Crystal, Space group, System, lab value, Method, Remark, Result
Fd-3m ZnAl2S4(110) on Pnma YAlO3(100), -, -, -, r²SCAN+rVV10, -, work of separation 1.12 J/m²; shortest distance across 1.73 Å; interface dipole 0.69 eV
monoclinic Fe13Ga9, C2/m, -, -, DFT-r2SCAN, -, plasma frequency 3.87 eV; rms Fermi velocity 4.29 ×10⁵ m/s; resistivity times mean free path 18.7 ×10⁻¹⁶ Ω m²; lowest plasma frequency 3.77 eV; highest plasma frequency 4.03 eV; resistivity times mean free path along best axis 17.2 ×10⁻¹⁶ Ω m²
cubic Zr6CuSn, Pm-3, uniaxial strain ε = -1% along [111], -, SevenNet-l3i5 (machine-learned potential), -, volume 21.1 Å³ per atom
Ba2RhO3F, P4/nmm, -, -, r²SCAN + spin-orbit coupling, -, valence spin splitting 0.00 meV; valence spin splitting coefficient α 0.00 eV Å; conduction spin splitting 0.00 meV; conduction spin splitting coefficient α 0.00 eV Å
MnBi, P4/mmm, -, MnBi (P63/mmc): volume 24.50 Å³/atom (diffraction), DFT-r2SCAN, -, volume 23.2 Å³ per atom
monoclinic C12H14N2O2Se4, P21/c, -, -, r²SCAN+D3(BJ), -, calculated band gap 1.10 eV
hexagonal Mg4Rh2GaAl, P-6m2, -, -, DFT-r2SCAN, "metallic, and in good metals electrons carry most of the heat", bulk over shear modulus 2.40; longitudinal sound speed 5.39 km/s; transverse sound speed 2.79 km/s; mean sound speed 3.12 km/s; Debye temperature 358 K; minimum lattice thermal conductivity 0.91 W/(m K)
trigonal ZrPt2S2Se4, P3m1, "+1.5% shear, axes [11-20] and [1-100]", -, HISS, doubtful, calculated band gap 0.28 eV
monoclinic C6Br2F4, P21/c, -, -, r²SCAN+rVV10, -, electron effective mass 0.70 electron masses
monoclinic K3Sc2TiTe6, C2/m, -, -, r²SCAN+rVV10 shifted to the HSE06 gap, -, calculated onset above band gap 0.28 eV; onset of direct absorption at 10 per μm 2.44 eV; direct absorption at 589 nm 5.1 per μm; efficiency of an ideal solar cell 0.5 μm thick by direct absorption 22.1 %
orthorhombic Ba6BiSe4(001) surface, Cmcm, "top layer half a layer of BaBi, then Ba", -, r²SCAN+rVV10, -, tensile surface stress averaged over directions 0.0 N/m
ZnS0.625Se0.375/MgS on ZnS0.375Se0.625(001), -, -, -, HSE06 + spin-orbit coupling, -, electron barrier from the first layer into the second 0.418 eV; hole barrier from the first layer into the second 1.345 eV; calculated first layer's gap 2.791 eV; calculated second layer's gap 4.555 eV